Simulation summary

VFeSb in No. 216 | GGA-PBEsol | softest optical mode frequency at q = 0 (negative if unstable): 223.1 cm^-1 | orientation-averaged linear thermal expansion coefficient α$_{L}$(300 K): 7.378 ppm/°C | Grüneisen parameter at 300 K: 1.653 | heat capacity at constant pressure (300 K): 68.34 J/(mol K) | S at 298.15 K: 81.12 J/(mol K)
half-Heusler MgNiSb | GGA-PBEsol | softest optical mode frequency at q = 0 (negative if unstable): 178.5 cm^-1 | orientation-averaged linear thermal expansion coefficient α$_{L}$(300 K): 13.15 ppm/°C | Grüneisen parameter at 300 K: 1.697 | heat capacity at constant pressure (300 K): 72.30 J/(mol K) | S at 298.15 K: 95.01 J/(mol K)
ZrTi$_{2}$C$_{3}$ in No. 71 | PET-OMAD-S (machine-learned potential) | softest optical mode frequency at q = 0 (negative if unstable): 236.4 cm^-1 | orientation-averaged linear thermal expansion coefficient α$_{L}$(300 K): 4.996 ppm/°C | Grüneisen parameter at 300 K: 1.310 | heat capacity at constant pressure (300 K): 109.38 J/(mol K) | S at 298.15 K: 90.60 J/(mol K)
TaW$_{2}$ in No. 139 | GGA-PBEsol | softest optical mode frequency at q = 0 (negative if unstable): 162.6 cm^-1 | orientation-averaged linear thermal expansion coefficient α$_{L}$(300 K): 4.717 ppm/°C | Grüneisen parameter at 300 K: 1.645 | heat capacity at constant pressure (300 K): 72.42 J/(mol K) | S at 298.15 K: 99.06 J/(mol K)
AuCu3-type LuPt$_{3}$ | PET-OMAD-S (machine-learned potential) | softest optical mode frequency at q = 0 (negative if unstable): 114.7 cm^-1 | orientation-averaged linear thermal expansion coefficient α$_{L}$(300 K): 9.995 ppm/°C | Grüneisen parameter at 300 K: 2.314 | heat capacity at constant pressure (300 K): 99.56 J/(mol K) | S at 298.15 K: 170.84 J/(mol K)
NaAlSi in No. 129, at 2 GPa | GGA-PBEsol | softest optical mode frequency at q = 0 (negative if unstable): 117.0 cm^-1 | orientation-averaged linear thermal expansion coefficient α$_{L}$(300 K): 15.98 ppm/°C | CTE perpendicular to c at 300 K: 14.41 ppm/°C | c-axis coefficient of thermal expansion (CTE) at 300 K: 19.10 ppm/°C | Grüneisen parameter at 300 K: 1.294 | heat capacity at constant pressure (300 K): 68.88 J/(mol K)
hcp osmium (Os), at 3 GPa | GGA-PBEsol | softest optical mode frequency at q = 0 (negative if unstable): 170.2 cm^-1 | orientation-averaged linear thermal expansion coefficient α$_{L}$(300 K): 4.502 ppm/°C | CTE perpendicular to c at 300 K: 4.026 ppm/°C | c-axis coefficient of thermal expansion (CTE) at 300 K: 5.454 ppm/°C | Grüneisen parameter at 300 K: 2.103 | heat capacity at constant pressure (300 K): 24.14 J/(mol K); vs expt.: Os (P63/mmc) at ambient pressure: linear thermal expansion coefficient 5 10⁻⁶/K (at STP), linear thermal expansion coefficient 5.9 10⁻⁶/K (along c, 293 K); Os (close-packed, P63/mmc) at ambient pressure: Grüneisen parameter 2; Os (hcp, P63/mmc) at ambient pressure: linear thermal expansion coefficient 4.9 10⁻⁶/K (in the basal plane); Os (hexagonal close-packed, P63/mmc) at ambient pressure: heat capacity 25.5 J/(mol K)
TiCu$_{2}$Al in No. 225 | GGA-PBEsol | softest optical mode frequency at q = 0 (negative if unstable): 146.0 cm^-1 | orientation-averaged linear thermal expansion coefficient α$_{L}$(300 K): 11.47 ppm/°C | Grüneisen parameter at 300 K: 1.751 | heat capacity at constant pressure (300 K): 94.56 J/(mol K) | S at 298.15 K: 121.32 J/(mol K)
B20 PtAl in P213 | GGA-PBEsol | softest optical mode frequency at q = 0 (negative if unstable): 98.63 cm^-1 | orientation-averaged linear thermal expansion coefficient α$_{L}$(300 K): 9.254 ppm/°C | Grüneisen parameter at 300 K: 2.154 | heat capacity at constant pressure (300 K): 46.44 J/(mol K) | S at 298.15 K: 61.92 J/(mol K)
KLiTe in No. 129 | PET-OMAD-S (machine-learned potential) | softest optical mode frequency at q = 0 (negative if unstable): 66.65 cm^-1 | orientation-averaged linear thermal expansion coefficient α$_{L}$(300 K): 34.63 ppm/°C | CTE perpendicular to c at 300 K: 21.62 ppm/°C | c-axis coefficient of thermal expansion (CTE) at 300 K: 60.66 ppm/°C | Grüneisen parameter at 300 K: 1.519 | heat capacity at constant pressure (300 K): 73.89 J/(mol K)
M'-YTaO4 in P2/c | PET-OMAD-S (machine-learned potential) | softest optical mode frequency at q = 0 (negative if unstable): 119.2 cm^-1 | orientation-averaged linear thermal expansion coefficient α$_{L}$(300 K): 8.136 ppm/°C | Grüneisen parameter at 300 K: 1.331 | heat capacity at constant pressure (300 K): 115.68 J/(mol K) | S at 298.15 K: 115.74 J/(mol K); vs expt.: standard entropy 115.6 J/(mol K) (M' monoclinic, powder, 298 K, cryogenic heat capacity measurements); YTaO4 (C2/c): linear thermal expansion coefficient 10 10⁻⁶/K (polycrystal, 298 to 1673 K, push-rod dilatometry)
γ-molybdenum monocarbide (MoC) in No. 187, at 2.5 GPa | PET-OMAD-S (machine-learned potential) | softest optical mode frequency at q = 0 (negative if unstable): 590.0 cm^-1 | orientation-averaged linear thermal expansion coefficient α$_{L}$(300 K): 4.478 ppm/°C | CTE perpendicular to c at 300 K: 4.317 ppm/°C | c-axis coefficient of thermal expansion (CTE) at 300 K: 4.800 ppm/°C | Grüneisen parameter at 300 K: 1.531 | heat capacity at constant pressure (300 K): 35.44 J/(mol K); vs expt.: MoC (hexagonal) at ambient pressure: linear thermal expansion coefficient 5.76 10⁻⁶/K; MoC (phase not stated) at ambient pressure: linear thermal expansion coefficient 5.95 10⁻⁶/K (273 to 1073 K), linear thermal expansion coefficient 5.67 10⁻⁶/K (298 to 1273 K), heat capacity 30.9 J/(mol K) (298.15 K)
B20 PtGa | GGA-PBEsol | softest optical mode frequency at q = 0 (negative if unstable): 73.49 cm^-1 | orientation-averaged linear thermal expansion coefficient α$_{L}$(300 K): 12.09 ppm/°C | Grüneisen parameter at 300 K: 2.615 | heat capacity at constant pressure (300 K): 49.56 J/(mol K) | S at 298.15 K: 77.18 J/(mol K)
SrPd in No. 63 | GGA-PBEsol | softest optical mode frequency at q = 0 (negative if unstable): 82.32 cm^-1 | orientation-averaged linear thermal expansion coefficient α$_{L}$(300 K): 14.87 ppm/°C | Grüneisen parameter at 300 K: 1.243 | heat capacity at constant pressure (300 K): 50.14 J/(mol K) | S at 298.15 K: 91.34 J/(mol K)
AuPd2In in P-3m1 | GGA-PBEsol | softest optical mode frequency at q = 0 (negative if unstable): 68.00 cm^-1 | orientation-averaged linear thermal expansion coefficient α$_{L}$(300 K): 15.95 ppm/°C | CTE perpendicular to c at 300 K: 24.33 ppm/°C | c-axis coefficient of thermal expansion (CTE) at 300 K: -0.800 ppm/°C | Grüneisen parameter at 300 K: 2.696 | heat capacity at constant pressure (300 K): 101.84 J/(mol K)
half-Heusler YNiSb | GGA-PBEsol | softest optical mode frequency at q = 0 (negative if unstable): 172.8 cm^-1 | orientation-averaged linear thermal expansion coefficient α$_{L}$(300 K): 10.59 ppm/°C | Grüneisen parameter at 300 K: 1.677 | heat capacity at constant pressure (300 K): 72.42 J/(mol K) | S at 298.15 K: 102.12 J/(mol K)
TiSnS$_{4}$ in No. 82 | PET-OMAD-S (machine-learned potential) | softest optical mode frequency at q = 0 (negative if unstable): 75.23 cm^-1 | orientation-averaged linear thermal expansion coefficient α$_{L}$(300 K): 25.39 ppm/°C | Grüneisen parameter at 300 K: 0.578 | heat capacity at constant pressure (300 K): 135.60 J/(mol K) | S at 298.15 K: 201.96 J/(mol K)
NiAs-type palladium monotelluride (PdTe) | PET-OMAD-S (machine-learned potential) | softest optical mode frequency at q = 0 (negative if unstable): 83.59 cm^-1 | orientation-averaged linear thermal expansion coefficient α$_{L}$(300 K): 13.17 ppm/°C | CTE perpendicular to c at 300 K: 12.84 ppm/°C | c-axis coefficient of thermal expansion (CTE) at 300 K: 13.83 ppm/°C | Grüneisen parameter at 300 K: 2.253 | heat capacity at constant pressure (300 K): 49.98 J/(mol K); vs expt.: heat capacity 12.23 cal/(mol K) (298 K)
InGa$_{2}$AlAs$_{4}$ in No. 111 | GGA-PBEsol | softest optical mode frequency at q = 0 (negative if unstable): 57.60 cm^-1 | orientation-averaged linear thermal expansion coefficient α$_{L}$(300 K): 5.026 ppm/°C | Grüneisen parameter at 300 K: 0.622 | heat capacity at constant pressure (300 K): 185.52 J/(mol K) | S at 298.15 K: 268.24 J/(mol K)
L21 NbRu$_{2}$Al, at 12 GPa | GGA-PBEsol | softest optical mode frequency at q = 0 (negative if unstable): 225.9 cm^-1 | orientation-averaged linear thermal expansion coefficient α$_{L}$(300 K): 4.842 ppm/°C | Grüneisen parameter at 300 K: 1.632 | heat capacity at constant pressure (300 K): 89.64 J/(mol K) | S at 298.15 K: 96.56 J/(mol K)
HfTi$_{2}$C$_{3}$ in No. 139 | GGA-PBEsol | softest optical mode frequency at q = 0 (negative if unstable): 180.0 cm^-1 | orientation-averaged linear thermal expansion coefficient α$_{L}$(300 K): 5.727 ppm/°C | Grüneisen parameter at 300 K: 1.587 | heat capacity at constant pressure (300 K): 108.84 J/(mol K) | S at 298.15 K: 92.58 J/(mol K)
hexagonal hafnium diboride (HfB2) | GGA-PBEsol | softest optical mode frequency at q = 0 (negative if unstable): 451.3 cm^-1 | orientation-averaged linear thermal expansion coefficient α$_{L}$(300 K): 4.694 ppm/°C | CTE perpendicular to c at 300 K: 3.944 ppm/°C | c-axis coefficient of thermal expansion (CTE) at 300 K: 6.194 ppm/°C | Grüneisen parameter at 300 K: 1.367 | heat capacity at constant pressure (300 K): 48.30 J/(mol K); vs expt.: linear thermal expansion coefficient 6.3 10⁻⁶/K (hexagonal), linear thermal expansion coefficient 6.39 10⁻⁶/K (polycrystal, in the basal plane, 298 to 1023 K, high-temperature X-ray diffraction), linear thermal expansion coefficient 6 10⁻⁶/K (along c, 300 K, high-temperature X-ray powder diffraction), heat capacity 50.1 J/(mol K)
niobium monoxide (NbO) in No. 221, at 3 GPa | GGA-PBEsol | softest optical mode frequency at q = 0 (negative if unstable): 168.2 cm^-1 | orientation-averaged linear thermal expansion coefficient α$_{L}$(300 K): 4.516 ppm/°C | Grüneisen parameter at 300 K: 1.383 | heat capacity at constant pressure (300 K): 40.08 J/(mol K) | S at 298.15 K: 38.94 J/(mol K); vs expt.: NbO (Pm-3m) at ambient pressure: linear thermal expansion coefficient 4.8 10⁻⁶/K (295 to 1123 K, quoted in a table), heat capacity 41.3 J/(mol K) (300 K), standard entropy 48.1 J/(mol K) (298 K)
zircon-type ScAsO4 in I41/amd | GGA-PBEsol | softest optical mode frequency at q = 0 (negative if unstable): 82.72 cm^-1 | orientation-averaged linear thermal expansion coefficient α$_{L}$(300 K): 4.619 ppm/°C | Grüneisen parameter at 300 K: 0.805 | heat capacity at constant pressure (300 K): 109.80 J/(mol K) | S at 298.15 K: 105.96 J/(mol K)
matlockite-type BaFI | GGA-PBEsol | softest optical mode frequency at q = 0 (negative if unstable): 65.50 cm^-1 | orientation-averaged linear thermal expansion coefficient α$_{L}$(300 K): 25.27 ppm/°C | Grüneisen parameter at 300 K: 1.714 | heat capacity at constant pressure (300 K): 74.91 J/(mol K) | S at 298.15 K: 127.44 J/(mol K)
Heusler ScPd$_{2}$Ga | GGA-PBEsol | softest optical mode frequency at q = 0 (negative if unstable): 98.18 cm^-1 | orientation-averaged linear thermal expansion coefficient α$_{L}$(300 K): 14.84 ppm/°C | Grüneisen parameter at 300 K: 2.532 | heat capacity at constant pressure (300 K): 100.16 J/(mol K) | S at 298.15 K: 155.56 J/(mol K)
sodium yttrium sulfide (NaYS$_{2}$) in No. 166, at 2 GPa | GGA-PBEsol | softest optical mode frequency at q = 0 (negative if unstable): 142.9 cm^-1 | orientation-averaged linear thermal expansion coefficient α$_{L}$(300 K): 13.97 ppm/°C | Grüneisen parameter at 300 K: 1.318 | heat capacity at constant pressure (300 K): 93.60 J/(mol K) | S at 298.15 K: 116.20 J/(mol K)
alpha-titanium (Ti) in No. 194 | PET-OMAD-S (machine-learned potential) | softest optical mode frequency at q = 0 (negative if unstable): 135.8 cm^-1 | orientation-averaged linear thermal expansion coefficient α$_{L}$(300 K): 3.941 ppm/°C | Grüneisen parameter at 300 K: 0.555 | heat capacity at constant pressure (300 K): 23.33 J/(mol K) | S at 298.15 K: 30.18 J/(mol K); vs expt.: linear thermal expansion coefficient 8.35 10⁻⁶/K (293 to 373 K), Grüneisen parameter 1.09 (zero-pressure value), heat capacity 25.3 J/(mol K), standard entropy 30.7 J/(mol K) (hexagonal, 298 K)
SiSn in P-6m2 | GGA-PBEsol | softest optical mode frequency at q = 0 (negative if unstable): 44.23 cm^-1 | orientation-averaged linear thermal expansion coefficient α$_{L}$(300 K): 3.960 ppm/°C | CTE perpendicular to c at 300 K: 3.609 ppm/°C | c-axis coefficient of thermal expansion (CTE) at 300 K: 4.663 ppm/°C | Grüneisen parameter at 300 K: 0.527 | heat capacity at constant pressure (300 K): 44.78 J/(mol K)
lithium oxide (Li$_{2}$O) in No. 225, at 10 GPa | PET-OMAD-S (machine-learned potential) | softest optical mode frequency at q = 0 (negative if unstable): 528.5 cm^-1 | orientation-averaged linear thermal expansion coefficient α$_{L}$(300 K): 12.68 ppm/°C | Grüneisen parameter at 300 K: 1.217 | heat capacity at constant pressure (300 K): 48.57 J/(mol K) | S at 298.15 K: 30.42 J/(mol K); vs expt.: Li2O (Fm-3m) at ambient pressure: linear thermal expansion coefficient 33.6 10⁻⁶/K (298 to 1273 K), heat capacity 54.1 J/(mol K) (298 K), standard entropy 37.6 J/(mol K) (298 K)
LaAgSb$_{2}$ in No. 129 | PET-OMAD-S (machine-learned potential) | softest optical mode frequency at q = 0 (negative if unstable): 47.86 cm^-1 | orientation-averaged linear thermal expansion coefficient α$_{L}$(300 K): 15.33 ppm/°C | Grüneisen parameter at 300 K: 1.898 | heat capacity at constant pressure (300 K): 100.44 J/(mol K) | S at 298.15 K: 186.28 J/(mol K); vs expt.: linear thermal expansion coefficient 15 10⁻⁶/K (single crystal, 300 K, capacitive dilatometry of Bud'ko et al.)
calcium tungstate (CaWO$_{4}$) in No. 88 | GGA-PBEsol | softest optical mode frequency at q = 0 (negative if unstable): 72.86 cm^-1 | orientation-averaged linear thermal expansion coefficient α$_{L}$(300 K): 10.54 ppm/°C | Grüneisen parameter at 300 K: 1.050 | heat capacity at constant pressure (300 K): 114.60 J/(mol K) | S at 298.15 K: 129.96 J/(mol K); vs expt.: linear thermal expansion coefficient 14.1 10⁻⁶/K (scheelite, polycrystal, 298 to 1123 K, dilatometry), Grüneisen parameter 1.248 (tetragonal, 293 K, Hill average of single-crystal elastic constants), heat capacity 113.23 J/(mol K) (298 K), standard entropy 126.4 J/(mol K) (298.15 K, evaluated compilation)